Simulation summary

| crystal | space group | system | observed | method | remark | result |
|---|---|---|---|---|---|---|
| GeOSe | Cmc2_1 | - | - | r2SCAN+rVV10 | - | E_form -1.02 eV/atom |
| sodium iodate | Pnma | - | - | G₀W₀@r2SCAN (with r2SCAN's spin-orbit coupling added) | - | calculated minimum direct band gap (G0W0+SOC) 6.40 eV; calculated difference between the direct and fundamental band gaps (G0W0+SOC) 0.22 eV |
| Mg2AuAl3 | P63/mmc | - | - | GGA-PBEsol | - | cell volume per atom 17.7 Å3/atom |
| cubic magnesium stannide | - | - | volume 25.73 Å³/atom (diffraction) | GGA-PBE | - | cell volume per atom 26.2 Å3/atom |
| Au2Ca | Fd-3m | - | - | r²SCAN | - | theoretical density 11.32 g/cm^3; cohesive energy per atom 3.63 eV/atom; density of states at the Fermi level 0.548 per eV per atom |
| V7Cs3O16 | P1 | - | - | r2SCAN+U | - | theoretical density 4.11 g/cm^3; signed distance to the hull of all other phases (positive above) 60 meV atom⁻¹ |
| Cs2Te2O5 | Amm2 | - | - | r²SCAN | - | total magnetic moment per atom 0.00 μB per atom |
| RuWTiC | P-6m2 | - | - | r²SCAN | - | theoretical density 11.34 g/cm^3; mean NN distance 2.256 Å; unit-cell edge length a 2.959 Å; cell length c 13.32 Å; mean distance between the ruthenium site and the 12 closest atoms 2.831 Å |
| Pt4Se3S5 | - | sheet | - | SevenNet-l3i5 (machine-learned potential) | - | E_form -0.36 eV/atom |
| Co2ThB2 | I4/mmm | - | - | GGA-PBEsol | - | total magnetic moment per atom 0.00 μB per atom |
| FeHf2Te | P6_3/mmc | - | - | r²SCAN | the magnetic order is undecided | maximum on-site magnetic moment 1.90 μ_B; μ_0M 0.00 T; magnitude of the spin polarization at the Fermi level 0.0 %; ferromagnetic stabilization energy relative to the lowest competing magnetic order -1.6 meV per magnetic atom |
| C7H8S2 | P1 | - | - | r2SCAN+D4 | - | E_form -0.01 eV/atom |
| Li2GeN2 | I4/mmm | - | - | GGA-PBEsol | - | directionally averaged hole effective mass (harmonic mean) 1.112 m_0; elastic stiffness c11 63.93 GPa; elastic stiffness c12 19.19 GPa; elastic stiffness c13 35.68 GPa; elastic stiffness c33 145.8 GPa |
| BiSb5Se2Te7 | Cm | sheet, 1 layer | - | r2SCAN+D3(BJ) | - | mean NN distance 2.956 Å; vertical distance between the top and bottom atoms 7.503 Å; unit-cell edge length a 4.225 Å; b 21.99 Å |
| CaNb3O6 | Immm | - | - | r²SCAN | - | total magnetic moment per atom 0.00 μB per atom |
| Sr(SCN)2 | Immm | - | - | r²SCAN | - | E_form -0.51 eV/atom |
| TaHf3C4 | Pm-3m | - | - | r²SCAN | - | total magnetic moment per atom 0.00 μB per atom |
| Bi2Mg2Na4Sb3 | P4/nmm | - | - | r²SCAN | - | cell volume per atom 28.2 Å3/atom |
| LaEuON | P4/mmm | - | - | r²SCAN | - | cell volume per atom 17.3 Å3/atom |
| 3R-molybdenum disulfide | R3m | - | - | r2SCAN+rVV10 | - | sliding energy barrier 1.78 meV/Å^2; sliding energy barrier (higher value if there are two interlayer gaps) 1.78 meV/Å^2 |
| tetragonal AuCsI3 perovskite | - | - | - | r2SCAN+rVV10 with independent particles and HSE06's gap | on HSE06's gap | theoretical maximum solar cell efficiency for a film 30 nm thick 17.5 %; optical absorption coefficient α at 589 nm 27.00 per μm |
| lithium cyanamide | I4/mmm | +3.6% [100]/[001] shear strain | - | LDA | - | E_strain 0.210 meV atom⁻¹; shear stress component 0.166 GPa |
| Ba2KGe2Cl | Cmmm | wavelength: 633, thickness: 10 | - | r2SCAN, for the best-conducting or the mean polarisation | - | E_pl of the lowest plasmon mode (best-conducting or average polarization) 6.18 eV; interband onset energy (interband ε₂ = 1, best-conducting or average polarisation) 0.33 eV |
| Co2Ag3F10 | P-1 | - | - | r²SCAN | the magnetic order is undecided | maximum on-site magnetic moment 3.00 μ_B; μ_0M 0.00 T; ferromagnetic stabilization energy relative to the lowest competing magnetic order -19 meV per magnetic atom |
| Ca2NaN | P-3m1 | - | - | r²SCAN | - | cell volume per atom 26.8 Å3/atom |
| K2PdAs2 | Cmcm | - | - | GGA-PBE | - | theoretical density 3.81 g/cm^3; signed distance to the hull of all other phases (positive above) -98 meV atom⁻¹; cohesive energy per atom 2.80 eV/atom |
| RhCuAl2 | Fm-3m | - | - | GGA-PBE | - | DOS within ~0.2 eV of E_F 0.361 states/eV per atom; average Fermi velocity 8.385 10⁵ m/s; arithmetic mean of the Voigt and Reuss shear moduli 48.37 GPa; Young's modulus (Voigt–Reuss–Hill average) 131.3 GPa; elastic stiffness c11 176.3 GPa; elastic stiffness c12 142.1 GPa |
| thorium disilicide | P6/mmm | - | - | r²SCAN | - | r2SCAN resistivity of a square wire of width 8 nm at 300 K 24.5 micro-ohm cm |
| MoNb | Pm-3m | - | - | phonons alone in PBEsol, at 300 K | - | electron λ_mfp(300 K) 15.8 nm |
| LaSrH6 | R-3m | - | - | r²SCAN | - | E_form -0.45 eV/atom |
| ScSbSe2Te | R3m | two-dimensional structure, 2 ML | - | MACE-MPA-0+D3(BJ) (machine-learned potential) | - | cleavage energy E_cl 0.51 J m-2 |
| NaCuO2 | C2/m | - | a = 6.351, b = 2.747, c = 6.103 Å (powder, time-of-flight neutron diffraction, on the paper's own axes) | GGA-PBEsol | - | unit-cell edge length a 6.460 Å; b 2.739 Å; cell length c 6.084 Å; theoretical density 4.265 g/cm^3; mean NN distance 1.966 Å; lattice parameter β (conventional cell) 121.0 degrees |